Computed values

OsO2 (Pa-3) | PBEsol with the coupling to phonons | linear specific heat coefficient 4.75 mJ/(mol K²); vs observed: OsO2 (P42/mnm): Sommerfeld coefficient = 6.09 mJ/(mol K²) (roughly, from the heat capacity)
SrAlSi (#187) | PBEsol with the coupling to phonons | linear specific heat coefficient 5.34 mJ/(mol K²); vs observed: SrAlSi (phase not stated): Sommerfeld coefficient = 5.4 mJ/(mol K²)
SrPtAs (#109) | PBEsol with the coupling to phonons | linear specific heat coefficient 3.84 mJ/(mol K²); vs observed: SrPtAs (P63/mmc): Sommerfeld coefficient = 7.32 mJ/(mol K²)
dilanthanum tricarbide (#12) | PBEsol with the coupling to phonons | linear specific heat coefficient 9.68 mJ/(mol K²); vs observed: La2C3 (Pu2C3 type, I-43d): Sommerfeld coefficient = 10.6 mJ/(mol K²)
rock-salt zirconium(III) nitride (#225) | PBEsol with the coupling to phonons | linear specific heat coefficient 2.58 mJ/(mol K²); vs observed: Sommerfeld coefficient = 2.66 mJ/(mol K²) (B1, low-temperature specific heat)
titanium(III) nitride | PBEsol with the coupling to phonons | linear specific heat coefficient 3.14 mJ/(mol K²); vs observed: Sommerfeld coefficient = 2.5 mJ/(mol K²) (low-temperature specific heat)
ScPd (Pm-3m) | PBEsol with the coupling to phonons | linear specific heat coefficient 4.41 mJ/(mol K²); vs observed: Sommerfeld coefficient = 3.68 mJ/(mol K²) (CsCl type)
rock-salt tantalum(IV) carbide (#225) | PBEsol with the coupling to phonons | linear specific heat coefficient 2.55 mJ/(mol K²); vs observed: Sommerfeld coefficient = 3.2 mJ/(mol K²) (nearly stoichiometric composition)